formula, symmetry, case, method, remark, result, expt.
RuTaN2, P321, -, GGA-PBEsol, -, DOS within ~0.4 eV of E_F 0.552 states/eV per atom, -
Al3CdSb3Te, R3m, "neutral Cd vacancy (V_Cd), Cd-rich regime", r2SCAN+rVV10, -, formation energy E_f 1.93 eV, -
BiPb2NaS4, P2/m, -, r2SCAN+rVV10, -, modulus of rigidity 33 GPa; modulus of elasticity in tension 83 GPa, -
In2Pd3Ba, P6/mmm, -, r²SCAN, -, barium electric field gradient (V_zz) 7.99 ×10²¹ V/m²; EFG asymmetry parameter η at the Ba site 0.00; absolute value of eQV_zz/h at the barium nucleus 45.6 MHz; frequency of the uppermost Ba NQR line 22.8 MHz; palladium electric field gradient (V_zz) 5.41 ×10²¹ V/m²; EFG asymmetry parameter η at the Pd site 0.81, -
CsK2C2O6, C2/m, -, HSE06, -, largest unsigned sphere-projected magnetic moment among oxygen sites 0.12 Bohr magnetons, -
CdZnTe2(110) contacted by Na, -, -, r2SCAN with HSE06 band edges, this method failed a lab check: a barrier's change between two contacts on one III–V crystal; this method failed a lab check: a barrier's change between two nitrides or other such compounds on Si or Ge, Schottky barrier height for electrons 0.40 eV; Schottky barrier height for holes 1.07 eV, -
V3WMo, C2/m, -, r²SCAN, -, DOS at the Fermi level 1.01 per eV per atom, -
GaIrMg, I4mm, -, r²SCAN, -, absolute value of eQV_zz/h at the gallium nucleus 6.87 MHz; frequency of the uppermost Ga NQR line 3.43 MHz, -
Pd3RhSr2Ge4, P-4m2, -, r²SCAN, -, strontium electric field gradient (V_zz) 1.00 ×10²¹ V/m²; EFG asymmetry parameter η at the Sr site 0.58; absolute value of eQV_zz/h at the strontium nucleus 7.34 MHz; frequency of the uppermost Sr NQR line 1.19 MHz; rhodium electric field gradient (V_zz) -1.91 ×10²¹ V/m²; EFG asymmetry parameter η at the Rh site 0.00, -
Fe2MnCr5Nb4, Amm2, -, r²SCAN, -, average partial charge on niobium by Bader partitioning 0.74 e; average partial charge on chromium by Bader partitioning -0.21 e; average partial charge on manganese by Bader partitioning -0.55 e; average partial charge on iron by Bader partitioning -0.67 e, -
gray Se, -, -0.8% (11-20) biaxial strain, rev-vdW-DF2, -, volume per atom 25.4 A^3/atom, unstrained Se (P3221): volume = 27.10 Å³/atom (diffraction)
Mn17S18, R-3m, -, r²SCAN, -, distance between the nearest manganese and sulfur atoms 2.47 Å, -
VHBr4, C2/c, -, r2SCAN+U+rVV10, -, distance to the convex hull 52 meV per atom; mass density 3.58 g/cm3, -
Na6AsF12, P-1, -, HSE06, -, calculated VBM–CBM gap 2.46 eV, -
CrCuKF6, P21/c, -, r2SCAN+U shifted to the HSE06 gap, -, "n (λ = 589 nm, E at 9° to a) 1.49; index of refraction along b at a wavelength of 589 nm 1.52; n(589 nm) nearly ⊥ ab 1.54", -
CuHfP2, P4/nmm, -, SevenNet-l3i5 (machine-learned potential), without LO-TO splitting, highest optical phonon frequency at Γ 355 cm^-1, -
CaTi3Sb4, Fmmm, -, r2SCAN+rVV10, -, volume per atom 22.3 A^3/atom, -
Ga2Pd2Y, I4/mmm, -, r²SCAN, -, absorptive part of the interband relative permittivity at 3 eV 8.1; absorptive part of the interband relative permittivity at 5 eV 6.6, -
RhPtSrO6, P312, -, r2SCAN shifted to the HSE06 gap, -, calculated blueshift of the absorption onset from the bandgap 0.13 eV; absorption threshold for vertical transitions at α = 10 μm⁻¹ 0.92 eV; direct absorption coefficient at 589 nm 7.7 per μm; ideal solar conversion efficiency of a 0.5 micron thick PV cell without phonon-assisted absorption 16.7 %, -
LiNaPo2Se2S2, F222, -, HSE06, doubtful: it includes the strain energy of another functional's geometry, mixing enthalpy with respect to I-4m2 NaPoSeS and I-4m2 LiPoSeS 1.983 meV per atom, -
K2SeCl4, I4/mmm, on the lattice of K2TeCl4, LDA (VWN), -, calculated VBM–CBM gap 2.10 eV, -
GaCu4Sc5, P4/mmm, -, r²SCAN, -, hyperbolic bandwidth 0.00 eV; average interband ε₂ between 800 and 2500 nm 21, -
VTiMnSe2S2 (001), Cm, "top layer Se, then V and, on the other side, top layer Se, then TiS", r²SCAN, -, surface energy averaged over both terminations 0.34 J/m²; mean direction-averaged surface stress (tensile positive) 1.0 N/m, -
Ti6O, P-31m, -, PBEsol+DMFT, -, max. long-lived d moment (PM state) 0.110 Bohr magnetons; largest instantaneous d-electron local moment 1.649 Bohr magnetons; mass enhancement m*/m 1.247, -